Compound & Symmetry & Case & Theory & ρ(300 K) [uOhm cm] & experimental value \\
\hline
Ti$_2$AlC & R-3m & - & DFT (r2SCAN) & 14.0 & Ti2AlC (MAX phase): resistivity = 36 μΩ cm (300 K, residual resistivity ratio 4.9) \\
Pd$_3$Tl$_2$S$_2$ & R-3m & - & PBEsol + SOC & 62.0 & - \\
Cu$_6$GaGe & P-6m2 & in the Cu$_6$SnGe lattice & DFT (PBEsol) & 9.3 & - \\
α-Ti & P63/mmc & - & DFT (r2SCAN) & 47.0 & resistivity = 39 μΩ cm (polycrystal, 273 K, handbook value) \\
BaLaTe2 & R-3m & - & DFT (PBEsol) & 28.6 & - \\
Y$_2$Cu$_2$Te & P-6m2 & - & PBEsol + SOC & 43.0 & - \\
Ti4VB4C3 & P-3m1 & - & DFT (r2SCAN) & 20.8 & - \\
YPd2Sn & Fm-3m & at 10 GPa & DFT (PBEsol) & 64.0 & YPd2Sn (Fm-3m) at ambient pressure: resistivity = 70.45 μΩ cm (polycrystal, 300 K, ac van der Pauw four-probe) \\
HfTaAlC & P-6m2 & on the lattice of TiTaAlC & DFT (r2SCAN) & 21.9 & - \\
KWMo2Te3 & P21/m & - & DFT (r2SCAN) & 251.0 & - \\
Rh$_2$ZnIn & P4/mmm & - & DFT (r2SCAN) & 3.8 & - \\
Sc$_2$Ga$_2$Te & R-3m & - & DFT (r2SCAN) & 24.0 & - \\
Hf$_2$AlO & P6$_3$/mmc & in the Ti$_2$AlO lattice & DFT (PBEsol) & 40.1 & - \\
Pd$_5$Cu$_2$In$_2$ & Cmcm & - & DFT (PBEsol) & 4.2 & - \\
D022-TiGa3 & I4/mmm & - & DFT (r2SCAN) & 12.0 & - \\
Mo$_2$AlC & R3m & - & DFT (r2SCAN) & 16.0 & - \\
C15 CaAl$_2$ & - & - & DFT (r2SCAN) & 10.0 & - \\
HfZr$_3$N & Pm-3m & - & DFT (r2SCAN) & 30.0 & - \\
CuBe$_4$Al & F-43m & - & DFT (PBEsol) & 9.8 & - \\
NaAu2 & Fd-3m & - & DFT (r2SCAN) & 10.0 & - \\
SrCuGaN & P4/nmm & - & DFT (PBEsol) & 25.5 & - \\
AlMoPt$_6$ & P4/mmm & - & DFT (r2SCAN) & 42.1 & - \\
SrMgRh2Ge2 & P-3m1 & on the lattice of CaMgRh2Ge2 & DFT (PBEsol) & 17.2 & - \\
brownmillerite Ca$_2$MnAlO$_5$ & - & - & DFT (PBEsol) & 320.0 & - \\